Calculated properties

Cs2SnI6 double perovskite / LDA / bulk modulus 17 GPa
LaAuSn [P-6m2], NSP calculation / r2SCAN / volume 26.4 Å³/atom
Cs2CrF4 [P4/mmm], transition: Néel / r2SCAN+U fit to orders, mean field / mean-field Néel temperature by the fit to orders 208 K
LuIn3 [Pm-3m] / PBEsol with the coupling to phonons / Sommerfeld coefficient γ 6.73 mJ/(mol K²)
face-centered cubic K / PET-OMAD-S (machine-learned potential) / volume 71.0 Å³/atom; vs experiment: K (Im-3m): volume = 75.62 Å³/atom (diffraction)
Sr2TiRuO6 [I4/m] / MACE-MPA-0 (machine-learned potential) (remark: without LO-TO splitting) / highest zone-center phonon frequency 697 cm-1
La2Be2MnO7 [P21212] / r2SCAN+U (remark: the magnetic order is undecided) / net magnetic moment 0.25 μB/atom
HfNiGe [F-43m] / PBEsol / elastic constant C44 93.78 GPa / Poisson's ratio (Hill average) 0.260 / longitudinal speed of sound in a polycrystal 5.135 km/s / transverse speed of sound in a polycrystal 2.923 km/s / elastic Debye temperature 382.9 K
Mg2NiO2(BO3) [Pbam] / r2SCAN+U / formation energy -2.43 eV/atom
YAuO2 [P63/mmc] / PBEsol (remark: without LO-TO splitting) / highest zone-center phonon frequency 686 cm-1
cubic perovskite BaNbO3 [Pm-3m] / r2SCANh / formation energy -3.11 eV/atom
Cu4GeO8 [F-43m] / r2SCAN / density 5.52 g/cm³ / cohesive energy 4.04 eV/atom
Ho3Ta2B10 [C2/m] / PBE (remark: 4f moments left out) / net magnetic moment 0.00 μB/atom
Si2(CN2)N2 [Aea2] / r2SCAN+D4 / formation energy -0.81 eV/atom
RbCdScTe3 [P21/m] / the learned potential PET-MAD, at its own relaxed structure and not DFT's / volume, as a learned potential alone relaxes it 35.34 Å³ per atom / formation energy, as a learned potential alone relaxes it -1.171 eV per atom / energy above rivals, as a learned potential alone relaxes it 26 meV per atom
GdCl3 [P63/m] / r2SCAN / density 4.46 g/cm³ / cohesive energy 4.58 eV/atom; vs experiment: density = 4.52 g/cm³
half-Heusler TaRuSb / PET-OMAD-S (machine-learned potential) / shear modulus (Hill average) 58.10 GPa / Young's modulus (Hill average) 158.3 GPa / elastic constant C11 267.2 GPa / elastic constant C12 154.2 GPa / elastic constant C44 59.20 GPa / Poisson's ratio (Hill average) 0.362
ScPtAl [P-62m] / r2SCAN / density 8.43 g/cm³ / energy above competing phases 35 meV/atom / cohesive energy 5.63 eV/atom / states at Fermi level 0.57 per eV per atom
Ta2Pt2S5ClSe2 [P3m1], far pair / PBE+D3(BJ) / shortest distance between the two Cl atoms 4.905 Å
ordered Ta0.5Nb0.5C [P-3m1] / SevenNet-0 (machine-learned potential) / elastic constant C44 115.0 GPa / Poisson's ratio (Hill average) 0.284 / longitudinal speed of sound in a polycrystal 6.344 km/s / transverse speed of sound in a polycrystal 3.487 km/s / elastic Debye temperature 507.0 K
HfNbSe4 [P2/m], free-standing 2D crystal, layer count 1 / PBE+D3(BJ) / cleavage energy 0.54 J/m2
α-Pt2Si, under biaxial strain of +3% in the (001) plane / PBEsol / lowest optical phonon at the zone centre (negative if imaginary) 157.7 cm⁻¹
zinc-blende Ge0.5Si0.5 / r2SCAN, at 300 K with vibrations / volume at 300 K with vibrations by r2SCAN 21.46 Å³ per atom
FeCo2Sn3 [Cmmm], +1% uniaxial strain along [100], other dimensions held / PBE / calculated band gap 0.00 eV